Simulation summary

Formula, Symmetry, System, Functional, Remark, Result, lab value
monoclinic barium bromate (Ba(BrO3)2), C2/c, temperature: 300 K, r2SCAN meta-GGA, -, lattice thermal conductivity along the a axis within a single 100 nm grain 1.2 W/m·K; κ_L along b in a single 100 nm grain 0.73 W/m·K; c-axis lattice thermal conductivity of a single 100 nm grain 1.1 W/m·K, -
monoclinic EuMnOTe2, C2/m, -, r2SCAN meta-GGA, -, avg. Bader charge (Eu) 1.68 e; avg. Bader charge (Mn) 1.09 e; avg. Bader charge (O) -1.33 e; avg. Bader charge (Te) -0.72 e, -
ScAuAl2, P4/mmm, -, r2SCAN meta-GGA, -, g(E_F) 0.34 per eV per atom, -
InGaAs2(112) [zincblende (110)]/HgCdTe2(100) [zincblende (110)] junction, -, -, r²SCAN+rVV10, -, work of separation per unit area 0.48 J m⁻²; shortest film–substrate distance 2.52 Å; potential step due to the interface dipole 0.06 eV, -
monoclinic Sr3Pd4Bi2, C2/m, -, HSE06 hybrid DFT, -, computed band gap with SOC 0.00 eV, -
Co5Ni6Al, Pmmm, "double counting: fixed, bands: r2scan, kelvin: 600", r²SCAN+DMFT at 600 K with a fixed double counting, -, magnetic-ion contribution to the states at the poorer edge of the DMFT gap (0 if there is no gap or a wide band sets it) 0.00 %, -
monoclinic CuSn2As3, Cc, -, r²SCAN+rVV10, -, rigidity modulus 33 GPa; Young's modulus 84 GPa, -
LaMg3Ir2, C2/m, -, r2SCAN meta-GGA, -, C46 3.6 GPa, -
monoclinic TiHf2NbO8, Cm, +2.4% [001] uniaxial strain, DFT (PBEsol), -, strain energy 5.068 meV atom⁻¹; stress along the uniaxial loading direction (positive for tension) 5.542 GPa, -
BiAlO4, Cmmm, -, r2SCAN meta-GGA, -, Bi 6s electron count per atom (filled states) 1.0; barycentre of the filled part of the Bi 6s band referenced to the valence band edge E_v -9.49 eV; Bi 6p electron count per atom (filled states) 1.1; barycentre of the filled part of the Bi 6p band referenced to the valence band edge E_v -4.69 eV; Al 3p electron count per atom (filled states) 0.7; barycentre of the filled part of the Al 3p band referenced to the valence band edge E_v -3.83 eV, -
orthorhombic LaYGa3, Cmcm, -, r2SCAN meta-GGA, -, La-5d N(E_F) per eV per La atom 0.66; La-4f N(E_F) per eV per La atom 0.045; Y-4d N(E_F) per eV per Y atom 0.68; Ga-4s N(E_F) per eV per Ga atom 0.008; Ga-4p N(E_F) per eV per Ga atom 0.16, -
tetragonal RbNa3Li12Si4O16, I4/m, temperature: 600 K, r2SCAN meta-GGA, -, lattice thermal conductivity along the a axis within a single 100 nm grain 1.5 W/m·K; κ_L along b in a single 100 nm grain 1.5 W/m·K; c-axis lattice thermal conductivity of a single 100 nm grain 1.8 W/m·K, -
hexagonal potassium hexafluorotitanate (K2TiF6), P63mc, -, r2SCAN meta-GGA, -, bulk modulus divided by modulus of rigidity 1.91; longitudinal wave velocity 3.96 km s⁻¹; transverse wave speed c_T 2.20 km s⁻¹; mean sound speed 2.45 km s⁻¹; Debye temperature θ_D 296 K; minimum phonon thermal conductivity 0.77 W/m·K, -
cubic La7Y, Fm-3m, -, r2SCAN meta-GGA, -, computed electronic band gap 0.0 eV, -
orthorhombic Rb2Cu2STe, Amm2, +3% [010] uniaxial strain, DFT (PBEsol), -, average volume per atom 34 A^3/atom, -
trigonal HfCo3Al2, P-3m1, -, r2SCAN meta-GGA, -, bulk resistivity times mean free path along the axis where the product is largest 26.2 ×10⁻¹⁶ Ω m², -
orthorhombic HfFeAl, Amm2, -, r2SCAN meta-GGA, -, maximum local spin magnetic moment μ_spin within a sphere 2.42 Bohr magnetons, -
orthorhombic Sr3NbN3, Cmcm, -, SevenNet-0+D3(BJ) (machine-learned potential), -, average volume per atom 20 A^3/atom, -
orthorhombic Ba2InBi3, Pnma, (001) face, r2SCAN meta-GGA, -, surface energy per unit area 0.3 J m⁻², -
pyrochlore Gd2Mo2O7, -, -, r²SCANh, the magnetic order is undecided, maximum local magnetic moment 6.87 Bohr magnetons; saturation magnetic polarisation J_s 1.52 T; E(lowest non-FM order) − E(FM) 1 meV per magnetic atom, "ordered moment = 5.7 μB (for Gd, 1.7 K, neutron powder diffraction), saturation moment per atom = 1.436 μB (cubic pyrochlore, powder, 2.5 K, magnetisation)"
cubic NbRuAs, F-43m, -, r2SCAN meta-GGA, -, bulk modulus divided by modulus of rigidity 2.68; longitudinal wave velocity 5.89 km s⁻¹; transverse wave speed c_T 2.94 km s⁻¹; mean sound speed 3.30 km s⁻¹; Debye temperature θ_D 379 K; minimum phonon thermal conductivity 0.98 W/m·K, -
rhombohedral CuBS, R3m, temperature: 300, r²SCAN+D4, -, "LTC in the direction of easiest heat flow at 300 K from the phonon Boltzmann equation at the r2SCAN level 40.99 W/m·K; mean κ_lat at 300 K with no phonon–isotope scattering (r2SCAN phonon BTE) 38.17 W/m·K; four-phonon contribution to the total scattering rate of heat-carrying phonons at 300 K (BTE, r2SCAN) 20.5 %; mean free path above which phonons carry half of the heat at 300 K (Boltzmann transport, r²SCAN) 47.2 nm; BTE-calculated LTC along the a axis at 300 K using r2SCAN 40.99 W/m·K; phonon thermal conductivity along b at 300 K from r²SCAN Boltzmann transport calculations 40.99 W/m·K", -
orthorhombic Y3Zn2In9, Immm, -, r2SCAN meta-GGA, -, λ_dip (reflectance) 520 nm; dip reflectance 64 %, -
trigonal PbTeWO6, P3, -, HSE06 hybrid DFT, -, computed electronic band gap 4.1 eV, -
antimonselite (antimony selenide), -, -, DFT (PBEsol), -, ΔE_f -0.2 eV atom⁻¹, "formation enthalpy = -128 kJ/mol (at 298.15 K, by direct synthesis calorimetry)"
Zr3TaC2N2, R-3m, -, r2SCAN meta-GGA, -, bulk resistivity times mean free path along the axis where the product is largest 10.4 ×10⁻¹⁶ Ω m², -
tetragonal Sc2RuInC, P4/mmm, ruthenium-99 Mössbauer spectra, r2SCAN meta-GGA, -, Ru IS vs. Ru metal -0.17 mm/s; Ru quadrupole coupling constant -1.42 mm/s; V_zz at the Ru nucleus -18.3 ×10²¹ V/m²; η of the EFG at Ru 0.00, -
monoclinic Ca3Mn3(AsO4)4, P21/c, -, r²SCAN+U, -, CBM effective mass 0.48 m₀, -
orthorhombic NiV2(NH3)2O6, Pnma, -, r²SCAN+U, -, effective hole mass parallel to a 15 m₀; m_h* (∥ c) 18 m₀; b-axis hole effective mass 23 m₀, -
monoclinic NaTl(SO4)2, C2/m, -, r2SCAN meta-GGA, -, CBM effective mass 1.30 m₀, -
Tl3Ce2US6, C2/m, -, r²SCAN+rVV10, -, average volume per atom 28 A^3/atom, -
NiAl(110)/HfN(100) junction, -, -, r²SCAN+rVV10, -, work of separation per unit area 2.42 J m⁻²; shortest film–substrate distance 1.99 Å; contact potential difference 2.74 eV, -